Calculated properties

- Al₃PAs₂ (No. 156), biaxial ε∥ = -1%, (10-10) plane: GFN1-xTB (tight binding) cell volume per atom 21.3 A^3/atom
- B1 KI: r2SCAN cell volume per atom 44.7 A^3/atom [lab value: volume = 43.78 Å³/atom (diffraction)]
- CsBa₂I₄Cl (No. 140): r²SCAN+rVV10 minimum optical vibrational frequency 28 cm⁻¹, frequency of the highest phonon mode 144 cm⁻¹
- CsO (No. 71): PBEsol static εr 7.7